Simulation summary

1. RbSb2 (C2/m): r2SCAN+rVV10 atomic volume 37 Å3/atom
2. NiAs-type AuSn, ε_biax = -1.6% in the (11-20) plane: r²SCAN atomic volume 23 Å3/atom [expt.: unstrained AuSn (P63/mmc): volume 22.35 Å³/atom (diffraction)]
3. rhombohedral BaGa2As2 (R-3m, rhombohedral): GGA-PBE atomic volume 27 Å3/atom [expt.: BaGa2As2 (P21/c): volume 25.62 Å³/atom (200 K, diffraction)]
4. D022 TiAl3 (I4/mmm), -2% uniaxial strain along [110]: MACE-MPA-0 (machine-learned potential) atomic volume 15 Å3/atom
5. CuAu-I GaAlAs2, ε_biax = +1.2% in the (110) plane: rev-vdW-DF2 atomic volume 24 Å3/atom
6. cubic Li2PdAl (F-43m, cubic): rev-vdW-DF2 atomic volume 14 Å3/atom [expt.: volume 13.72 Å³/atom (diffraction)]
7. orthorhombic Zr2TiW3 (Cmcm, orthorhombic): GGA-PBE atomic volume 19 Å3/atom
8. breithauptite (NiSb): WC atomic volume 17 Å3/atom [expt.: volume 17.28 Å³/atom (diffraction)]
9. sylvite (KCl): GGA-PBE atomic volume 32 Å3/atom [expt.: volume 31.15 Å³/atom (diffraction)]
10. trigonal Co2RhAl3 (P-3m1, trigonal): GGA-PBEsol atomic volume 12 Å3/atom
11. tetragonal Zr3NbN4 (P4/mmm, tetragonal): GGA-PBEsol atomic volume 11 Å3/atom
12. monoclinic BaAc2PtO5 (C2/m, monoclinic): r²SCAN atomic volume 18 Å3/atom
13. Sn6TaOF15 (Cc): r2SCAN+rVV10 atomic volume 16 Å3/atom
14. Li2CN2 (I4/mmm), +2% uniaxial strain along [001]: GGA-PBE atomic volume 12 Å3/atom [expt.: unstrained Li2CN2 (I4/mmm): volume 11.78 Å³/atom (diffraction)]
15. trigonal InAl2N3 (P3m1, trigonal), ε_biax = -1.5% in the (0001) plane: GGA-PBEsol atomic volume 12 Å3/atom
16. trigonal PtCuAl (P3m1, trigonal): GGA-PBEsol atomic volume 14 Å3/atom
17. orthorhombic BaNbO2N (Pmc2_1, orthorhombic): r²SCAN atomic volume 14 Å3/atom
18. tetragonal BaFe2AsP (I4mm, tetragonal): r²SCAN atomic volume 20 Å3/atom
19. hureaulite (Mn5(HPO4)2(PO4)2·4H2O): r2SCAN+U atomic volume 10 Å3/atom [expt.: volume 9.71 Å³/atom (298 K, diffraction)]
20. rhombohedral LiUOsO6 (R3, rhombohedral): r²SCAN atomic volume 12 Å3/atom
21. hexagonal Li3Ca4Mg5 (P-6m2, hexagonal): r²SCAN atomic volume 28 Å3/atom
22. rhombohedral ScAlTe3 (R3m, rhombohedral): rev-vdW-DF2 atomic volume 31 Å3/atom
23. cubic Na3PSe4 (I-43m, cubic): HSE atomic volume 25 Å3/atom
24. K5LaTe8 (I-4): r2SCAN+rVV10 atomic volume 41 Å3/atom
25. Rh2ZnB2 (I4/mmm): r²SCAN atomic volume 11 Å3/atom
26. VCl2·2H2O (C2/m): r2SCAN+U+rVV10 atomic volume 12 Å3/atom
27. tetragonal CeTh2H6 (I4/mmm, tetragonal): r2SCAN+rVV10 atomic volume 14 Å3/atom
28. rhombohedral NaGeP (R3m, rhombohedral): GGA-PBE atomic volume 22 Å3/atom
29. tetragonal Ti2NbC2N (I4mm, tetragonal): DFT-LDA atomic volume 10 Å3/atom
30. monoclinic Sc3AlN4 (Pm, monoclinic), +2% uniaxial strain parallel to [100]: CHGNet 0.3.0 (machine-learned potential) atomic volume 13 Å3/atom
31. hexagonal Lu8Te (P-62m, hexagonal): r2SCAN+rVV10 atomic volume 28 Å3/atom [expt.: volume 28.74 Å³/atom (diffraction)]
32. VWMo (Fmm2): r²SCAN atomic volume 15 Å3/atom